Simulation summary

compound  space group  case  functional  remark  result  measured
cubic CsZnBO3  P213  -  hybrid DFT (HSE06)  -  calculated bandgap energy 4.39 eV  -
rhombohedral MgAlSbTe  R3m  -  r2SCAN+rVV10  -  total magnetic moment per atom 0.00 μ_B/atom  -
rock-salt ZrN  Fm-3m  -  DFT (LDA)  -  volume per atom 11.5 Å3/atom  volume 11.99 Å³/atom (diffraction)
SiGe  P-6m2  -  DFT (LDA)  -  E_f 0.03 eV atom⁻¹  -
β-K2Hg3Ge2S8  -  strained +3.38% in shear between [001] and [010]  AM05  -  calculated direct gap Eg,dir 2.043 eV  -
BaRhCd2F  I4/mmm  -  DFT (r2SCAN)  -  calculated bandgap energy 0.00 eV  -
Mg2V2O7  C2/m  -  DFT (r2SCAN)  without LO-TO splitting  highest-frequency Γ mode without LO–TO splitting 932 cm^-1  -
β-Mg3As2  -  -  DFT-PBE  -  calculated direct gap Eg,dir 0.870 eV  Mg3As2 (cubic, Ia-3): band gap 2.6 eV
L12 ScAl3  Pm-3m  -  DFT (r2SCAN)  -  bulk elastic modulus 94 GPa  bulk modulus 91.5 GPa (L12 ordered cubic, 298 K)
LaBiOSe2  R-3m  -  r2SCAN+rVV10  -  minimum site-exchange energy of two unlike atoms 1.69 eV  -
tetragonal SmMgSn2  P4/mmm  -  the Hubbard-I limit (on PBEsol, with multiplets scaled to measurement)  -  energy of the unoccupied 4f level above the Fermi level 0.79 eV; valency of the lanthanide ion within Hubbard-I 3  -
orthorhombic XeO2F2  Fmm2  -  r2SCAN+D4  -  volume per atom 16.1 Å3/atom  -
hexagonal RbTaSe3  P63mc  -  hybrid DFT (HSE06)  -  calculated smallest direct gap 0.25 eV; calculated SOC-corrected band gap 0.30 eV  -
inverse perovskite Sc3AlC  -  -  DFT-PBE  -  E_f -0.60 eV atom⁻¹  -
alpha-HfNI  -  -  DFT (r2SCAN)  -  vertical energy spacing from the valence band edge to the next band below 0.25 eV; minimum interband spacing to the next-higher band over near-edge electron states 1.53 eV; smallest separation ΔE_min to the next band for near-edge hole states 0.20 eV; r2SCAN limited electron DOS effective mass 0.42 m_e  -
Zr2ReTc3  R-3m  -  r2SCAN with the coupling to phonons  -  electronic heat capacity coefficient γel (r2SCAN functional) 48.16 mJ/(mol K²)  -
hexagonal CsCuF4  P-62m  -  DFT (r2SCAN)  -  volume per atom 16.6 Å3/atom  -
PrMnCo4  P-6m2  -  DFT (r2SCAN)  -  E_f -0.03 eV atom⁻¹  -
Lu3Cu4Si4  Immm  -  r2SCAN+rVV10  -  principal component of the electric field gradient at the copper nucleus -2.08 10²¹ V/m²; ηQ(Cu) 0.55; ⁶³Cu nuclear quadrupole resonance frequency 5.81 MHz; magnitude of the electric quadrupole coupling constant of the ⁶³Cu nucleus 11.07 MHz  -
In4Ga4P2Sb3As3  C2  -  PET-OMat-S (machine-learned potential)  -  E_f -0.19 eV atom⁻¹  -
orthorhombic NbI4  Cmc21  -  r2SCAN+rVV10  -  E_f -0.57 eV atom⁻¹  formation enthalpy -260 kJ/mol, or -0.539 eV/atom
orthorhombic CdCl2  Pnnm  -  PET-OMAD-S (machine-learned potential)  -  bulk elastic modulus 35 GPa  -
2H-SnS2  -  -1% (0001) biaxial strain  optB86b-vdW  -  hole effective mass (harmonic mean over directions) 0.943 m_e; E_strained − E_unstrained 2.206 meV per atom; mean biaxial stress (tension positive) -1.486 GPa  -
Zr2BeB3  Pmm2  -  PBEsol with the coupling to phonons  -  linear specific heat coefficient 5.02 mJ/(mol K²)  -